Calculated properties

PBEsol+DMFT predicts that B20 CoSi has a linear specific heat coefficient γ of 0.974 mJ/(mol K²). Experiment gives it a Sommerfeld coefficient of 1 mJ/(mol K²) (at a low temperature, from the heat capacity, on a single crystal).

r2SCAN meta-GGA predicts that RhPS (space group P213) has a vibrational entropy at 50 K of 1.5 J/(mol K), a vibrational entropy at 100 K of 10.2 J/(mol K), a vibrational entropy at 200 K of 35.7 J/(mol K), a vibrational entropy at 298 K of 58.5 J/(mol K), a vibrational entropy at 600 K of 105.6 J/(mol K) and a vibrational entropy at 1000 K of 142.5 J/(mol K).

r2SCAN meta-GGA predicts that SrCa2Mg (space group P4/mmm) has an energy above hull (E_hull) of 34 meV atom⁻¹, an atomization energy per atom of 1.94 eV atom⁻¹, a DOS(EF) of 1.09 per eV per atom, a γ_band of 10.28 mJ/(mol K²) and a D_calc of 1.97 g/cm³.

r2SCAN+rVV10 gives AgTe2Se4 (space group P-1) an energy above hull (E_hull) of 65 meV atom⁻¹, an atomization energy per atom of 2.69 eV atom⁻¹, a DOS(EF) of 0.38 per eV per atom, a γ_band of 6.23 mJ/(mol K²), a D_calc of 6.01 g/cm³ and a SOC-corrected formation energy of 0.023 eV atom⁻¹.